Calculated properties

AlCo (space group P213, no. 198), Al_{Co}^×, 32 atoms per supercell | r2SCAN meta-GGA | DOS within ~0.4 eV of EF 0.589 states/eV per atom | electron spin polarization in an energy window around EF -38.36 % | highest spin moment of any atom 1.063 Bohr magnetons
Si5C3 (space group P1, no. 1), V_{Si}^× (next to 4 C), 32 atoms per supercell | DFT-LDA | DOS within ~0.4 eV of EF 0.119 states/eV per atom
FePO4 (space group Cmcm, no. 63), (001) in-plane biaxial strain of -2% | DFT (PBE) (remark: doubtful: the average over energy may be far from the value at the Fermi level itself, and can even change the other way) | DOS within ~0.4 eV of EF 0.240 states/eV per atom | electron spin polarization in an energy window around EF -19.79 %
ordered Hf0.25Ti0.75H2 (space group I4/mmm, no. 139) | TPSS | DOS within ~0.4 eV of EF 0.352 states/eV per atom
MoTa3 (space group Fm-3m, no. 225) | DFT (PBE) | DOS within ~0.4 eV of EF 1.063 states/eV per atom | enthalpy of mixing ΔH_mix with respect to pure Im-3m molybdenum and Im-3m tantalum -64.50 meV per atom
Ni2AlBe (space group Fm-3m, no. 225) | MS2 | DOS within ~0.4 eV of EF 0.513 states/eV per atom | ΔH_mix relative to BeNi (Pm-3m) and AlNi (Pm-3m) 65.66 meV per atom
Hg2NaSr (space group Fm-3m, no. 225) | revPBE+D3(BJ) | DOS within ~0.4 eV of EF 0.739 states/eV per atom
Pt3S2Se4 (space group P3m1, no. 156) | r²SCAN+D3(BJ)-ATM (remark: doubtful: it relaxed to a cell whose proportions differ from the given one's by over 8%) | DOS within ~0.4 eV of EF 0.098 states/eV per atom
NbZrC2 (space group P4/mmm, no. 123) | DFT (PBE) | DOS within ~0.4 eV of EF 0.308 states/eV per atom
C15 Zn2Hf, Ta_{Hf}, 6.25% Ta substitution | DFT (PBEsol) | DOS within ~0.4 eV of EF 0.896 states/eV per atom
pyrite-type PdAs2 | DFT (PBEsol) | DOS within ~0.4 eV of EF 0.250 states/eV per atom | G_Hill 54.83 GPa | polycrystalline Young's modulus (Hill) 144.1 GPa | C11 244.9 GPa | C12 71.55 GPa | C44 39.99 GPa
NbV (space group Pm-3m) | DFT (PBEsol) | DOS within ~0.4 eV of EF 1.544 states/eV per atom | G_Hill 19.39 GPa | polycrystalline Young's modulus (Hill) 56.22 GPa | Γ-point frequency of the computational cell's topmost phonon branch 246.8 cm⁻¹ | enthalpy of mixing ΔH_mix with respect to pure Im-3m vanadium and Im-3m niobium 57.93 meV per atom | Poisson's ratio (Voigt–Reuss–Hill average) 0.450; vs measured: NbV (alloy, Im-3m): shear modulus = 39.7 GPa (Hill average of constants from in-situ neutron diffraction), Young's modulus = 109.7 GPa (Hill average of constants from in-situ neutron diffraction), Poisson's ratio = 0.381 (Hill average of constants from in-situ neutron diffraction)
CrFeN2 (space group P3m1), S substituting for N (next to 1 Cr and 3 Fe), 5.56% S | DFT (PBE) | DOS within ~0.4 eV of EF 0.712 states/eV per atom | electron spin polarization in an energy window around EF 3.85 % | total spin moment per cell 13.23 Bohr magnetons | highest spin moment of any atom 1.752 Bohr magnetons
TaVC2 (space group P4/mmm, no. 123), W_{Ta}, site fraction 1/8 | DFT (PBE) | DOS within ~0.4 eV of EF 0.524 states/eV per atom
PbSi2Ge3 (space group Imm2, no. 44) | r2SCAN meta-GGA | DOS within ~0.4 eV of EF 0.065 states/eV per atom
body-centered cubic W | rSCAN | DOS within ~0.4 eV of EF 0.423 states/eV per atom